Simulation summary

HfAg3F7 in Cm, No. 8, holes
functional: HSE06 with spin–orbit coupling
remark: The holes are so heavy that they may hop rather than move in bands, which the calculation assumes
Seebeck coefficient at 600 K (doping 1e+18 per cm³): 854 μV/K
Seebeck coefficient at 600 K (doping 1e+19 per cm³): 656 μV/K
Seebeck coefficient at 600 K (doping 1e+20 per cm³): 458 μV/K
Seebeck coefficient at 600 K (doping 1e+21 per cm³): 258 μV/K

CoLaGe3 in I4mm, No. 107, (101) surface, terminated by La over Ge and, on the other side, terminated by Ge over Ge and Co
functional: r2SCAN
mean surface energy: 1.25 J/m²
mean tensile surface stress averaged over directions: 1.6 N/m

LaCoPO (lanthanum cobalt phosphide oxide) in P4/nmm, No. 129
functional: r2SCAN
formation energy: -2.09 eV per atom

Mg6PtAg in R-3m
functional: r2SCAN
nearest neighbours (Mg–Mg): 2.80 Å
nearest neighbours (Mg–Pt): 2.82 Å
nearest neighbours (Mg–Ag): 2.90 Å

Zn7Ni5Y in Imm2, No. 44
functional: r2SCAN
states at the Fermi level per eV per atom of its element (Y 4d): 0.77
states at the Fermi level per eV per atom of its element (Ni 3d): 0.49
states at the Fermi level per eV per atom of its element (Zn 3d): 0.011

Al2CuNi in Fm-3m, No. 225, (110) surface, 8.2 Å thick film
functional: r²SCAN+rVV10
density of states within about 0.2 eV of the Fermi level: 0.429 states/eV per atom

Sn5Ge6C in P3m1, No. 156
functional: PET-OMAD-S (machine-learned potential)
lowest optical phonon at the zone centre (negative if imaginary): 23.35 cm⁻¹

Zn0.56In0.24Si0.2O1.32 glass
functional: r²SCAN with HSE06's shift
remark: a learned potential made the glass
refractive index at 633 nm: 1.913

Sr2SnO4 (distrontium stannate) in Pbam, No. 55, for T = 600 K
functional: r2SCAN
cubic forces at classical thermal displacements percent of harmonic: 24
four phonon percent of heat carrying phonons scattering: 9
tunnelling percent of conductivity: 10

C22H14Cl2O in Pc, No. 7
functional: r²SCAN+rVV10
electrons per atom (filled shells, Cl 3p): 5.1
band centre from the valence band top (filled shells, Cl 3p): -3.79 eV

PdCuP2O7 in C2/c, No. 15
functional: r2SCAN
rms displacement at 298 K (Cu, a): 0.074 Å
rms displacement at 298 K (Cu, b): 0.102 Å
rms displacement at 298 K (Cu, c): 0.083 Å
rms displacement at 298 K (Pd, a): 0.070 Å
rms displacement at 298 K (Pd, b): 0.083 Å
rms displacement at 298 K (Pd, c): 0.079 Å

SnPbGePAs in P1, No. 1
functional: optB86b-vdW
volume: 26.8 Å³ per atom

HfC on GaSb(110)
functional: r2SCAN
interface energy: 0.64 J/m²

Hf0.7Be0.3O1.7/4H-SiC interface
functional: r²SCAN with hybrid band edges
remark: a learned potential made the glass
hole barrier: 2.091 eV

Fe2Hf in Fd-3m, No. 227, noncollinear tetrahedral spin configuration
functional: PBEsol
density of states within about 0.2 eV of the Fermi level: 1.210 states/eV per atom
largest spin moment on one atom: 1.006 μB
energy relative to the parallel start: 104.2 meV per Fe atom

K2CeScS4 in P2/m
functional: r²SCAN+rVV10
site moments (Ce): 0.98 μB

La0.1818Hf0.1818O0.6364 glass, point defect H_{i}
functional: HSE06
remark: this method failed its lab check; a learned potential made the glass
standard deviation over sites of the transition level above valence band (+1/-1): 0.19 eV

half-Heusler BiIrHf, holes
functional: HSE06 with spin–orbit coupling
Seebeck coefficient at 300 K (doping 1e+18 per cm³): -13 μV/K
Seebeck coefficient at 300 K (doping 1e+19 per cm³): 175 μV/K
Seebeck coefficient at 300 K (doping 1e+20 per cm³): 103 μV/K
Seebeck coefficient at 300 K (doping 1e+21 per cm³): 36 μV/K

cubic TiW(100) [bcc (100)] on top of tetragonal BaAl2Te4(100)
functional: r²SCAN+rVV10 with HSE06 band edges
remark: this method failed a lab check: a barrier's change between two metals on one substrate
electron barrier: 0.296 eV
hole barrier: 1.72 eV

anhydrite (anhydrous calcium sulfate) in Cmcm, No. 63, electrons
functional: r²SCAN with spin–orbit coupling
highest power factor over relaxation time (300 K): 3.0 ×10¹⁰ W/(m K² s)
highest power factor over relaxation time (600 K): 8.3 ×10¹⁰ W/(m K² s)
highest power factor over relaxation time (900 K): 15 ×10¹⁰ W/(m K² s)

Ag3ClF3 in P-1, No. 2
functional: r²SCAN shifted to the HSE06 gap
refractive index at 589 nm (at 35° from b): 1.44
refractive index at 589 nm (at 15° from c): 1.70
refractive index at 589 nm (at 42° from a): 1.72

CaC2 (calcium dicarbide) in I4/mmm, No. 139
functional: r2SCAN
remark: without LO-TO splitting
highest zone-center phonon frequency: 1910 cm⁻¹
experimental value: highest zone-centre phonon 1858 cm⁻¹ (Raman)

Fe4ScSi2 in Pnnm, No. 58
functional: r2SCAN
bulk modulus: 139 GPa

InMn2CrN in P4/mmm, No. 123
functional: r2SCAN
states at the Fermi level per eV per atom of its element (Cr 3d): 0.64
states at the Fermi level per eV per atom of its element (Mn 3d): 0.53
states at the Fermi level per eV per atom of its element (In 5s): 0.054
states at the Fermi level per eV per atom of its element (In 5p): 0.25
states at the Fermi level per eV per atom of its element (N 2p): 0.12

Co2Cs3F9 in C2/c, No. 15
functional: r²SCAN+U
calculated band gap: 2.35 eV

IrTi2 in I4/mcm, No. 140
functional: PET-OMAD-S (machine-learned potential)
lowest optical phonon at the zone centre (negative if imaginary): 77.40 cm⁻¹

MnAl2Te4 in I-4
functional: r²SCAN+rVV10
vibrational free energy (50 K): 28 meV/atom
vibrational free energy (100 K): 22 meV/atom
vibrational free energy (200 K): -1 meV/atom
vibrational free energy (298 K): -36 meV/atom
vibrational free energy (600 K): -185 meV/atom
vibrational free energy (1000 K): -442 meV/atom

SnSc2PbO6 in R3, No. 146
functional: r2SCAN
bulk modulus: 151 GPa

Ca2Cu3Ga5 in Ibam
functional: r2SCAN
volume: 17.8 Å³ per atom

InTiSc in Cmcm, No. 63
functional: r2SCAN
net magnetic moment: 0.00 μB per atom

Ta4VMn5 in P4/mmm, (110) surface, ending in Ta4VMn5 over Ta4VMn5
functional: r2SCAN
work function: 4.71 eV

Zn4CuTi5 in Pmma, No. 51
functional: r2SCAN
mean Bader charge (Ti): 1.02 e
mean Bader charge (Cu): -1.16 e
mean Bader charge (Zn): -0.98 e